DFT results

[r²SCAN] cubic F₆GaIn₂Li in Fm-3m: energy above hull (E_hull) = 64 meV/atom, cohesive energy per atom = 3.94 eV per atom, ρ = 5.09 g/cm³
[r2SCAN+U] tetragonal iron dioxide (FeO₂) in I-42d: formation energy per atom = -0.97 eV per atom
[r²SCAN] monoclinic slaked lime (Ca(OH)₂) in P2₁/c: energy above hull (E_hull) = 20 meV/atom, cohesive energy per atom = 4.48 eV per atom, ρ = 2.59 g/cm³ [experimental value: Ca(OH)2 (P-3m1): cohesive energy 2097.9 kJ/mol (298.15 K, enthalpy of atomisation at 298 K); Ca(OH)2 (portlandite, P-3m1): density 2.24 g/cm³]
[r²SCAN] Zr3TiZn2 in Cmmm: abs(CQ) for Zn = 4.35 MHz, highest zero-field quadrupole resonance frequency of the Zn nuclei = 1.24 MHz
[HSE06] hexagonal B₂Ni in P6₃/mmc (remark: without LO-TO splitting): highest phonon wavenumber at q = 0 (without LO–TO splitting) = 647 cm⁻¹
[r2SCAN+rVV10] monoclinic PdPtTe₄ in P2/m: EFG tensor eigenvalue Vzz for Pd = 2.06 ×10²¹ V/m², abs(CQ) for Pd = 32.8 MHz, highest zero-field quadrupole resonance frequency of the Pd nuclei = 9.78 MHz
[r2SCAN+U] cubic Ba₄LiO₁₂U₃ in Im-3m: net magnetization = 0.00 μ_B/atom
[r2SCAN+rVV10] monoclinic FeNbRbTe₃ in P2₁/m: D(EF) = 0.056 per eV per atom
[r²SCAN] tetragonal Ru₄Si₃Zn in P4/mmm: Ru 4d orbital occupancy per atom = 7.6, normalized first moment of the occupied Ru 4d projected density of states about EF = -2.71 eV, Zn 3d orbital occupancy per atom = 9.9, normalized first moment of the occupied Zn 3d projected density of states about EF = -7.38 eV, Si 3p orbital occupancy per atom = 2.6, normalized first moment of the occupied Si 3p projected density of states about EF = -4.85 eV
[B3PW91] orthorhombic cuprous chromite (CuCrO₂) in Cmcm, ε_[100] = -1.5%, uniaxial: maximum local spin moment = 2.814 μ_B [experimental value: unstrained CuCrO2 (R-3m): ordered moment 2.8 μB (single crystal, for Cr, 5 K, neutron diffraction)]
[r2SCAN+U and HSE06] CoGeTeO6 in P-31c: ε∞ = 3.81, vibrational part of the static dielectric constant = 6.37, refractive index (RI) = 1.95, birefringence δ = 0.144, optical reflectivity at photon energies below Eg = 0.104, electronic polarizability = 11.2 Å³ per formula unit
[r2SCAN+rVV10] Sr2GeTe2S2 in P21/m, at 300 K: median phonon MFP for thermal transport = 12 nm, median group velocity of heat-carrying phonons = 1.8 km s⁻¹, median relaxation time of heat-carrying phonons = 5.8 ps